## CsKAs3 (Fmmm)
r2SCAN results
mean electron mass: 0.52 m_e

## CoF$_6$Ti (Fm-3m), with the lattice vectors of MnTiF$_6$
PBEsol results
density of states within about 0.2 eV of the Fermi level: 0.874 states/eV per atom
spin polarisation near the Fermi level: -100 %
shear modulus (Hill average): 30.02 GPa
Young's modulus (Hill average): 77.79 GPa
elastic constant C11: 122.9 GPa
elastic constant C12: 33.69 GPa

## Al$_4$Fe$_3$Ni (P4/mmm)
r2SCAN results
remark: metallic, and in good metals electrons carry most of the heat
bulk over shear modulus: 1.76
longitudinal sound speed: 6.75 km/s
transverse sound speed: 3.84 km/s
mean sound speed: 4.27 km/s
Debye temperature: 546 K
minimum lattice thermal conductivity: 1.5 W/(m K)

## La$_2$Sn$_5$ on α-Ga$_2$O$_3$(0001)
r2SCAN results
interface energy: -1.98 J/m²

## Br$_8$Ce$_2$KNa (P2/m)
r2SCAN+U results
energy above hull: 52 meV/atom
density: 3.64 g/cm³

## lanthanum dititanate (C2/m)
r2SCAN+D3(BJ)-ATM results
volume: 16.4 Å³/atom
measured: La2Ti2O7 (P21): volume 12.65 Å³/atom (diffraction)

## L10 AuCu (P4/mmm), Si atom occupying a Cu lattice site, 1 out of 16
r2SCAN+SOC results
density of states within about 0.4 eV of the Fermi level: 0.298 states/eV per atom

## Sc2O3 (P63/mmc)
HSE06 results
elastic constant C33: 257.5 GPa
elastic constant C44: 86.26 GPa
Poisson's ratio (Hill average): 0.315
longitudinal speed of sound in a polycrystal: 8.601 km/s
transverse speed of sound in a polycrystal: 4.471 km/s
elastic Debye temperature: 647.0 K
measured: Sc2O3 (Ia-3): Poisson's ratio 0.288 (polycrystal, 99.8% dense, ultrasonic pulse-echo), longitudinal speed of sound 8.8 km/s (at room temperature, by ultrasonic pulse-echo, on a polycrystal), transverse speed of sound 4.8 km/s (at room temperature, by ultrasonic pulse-echo, on a polycrystal)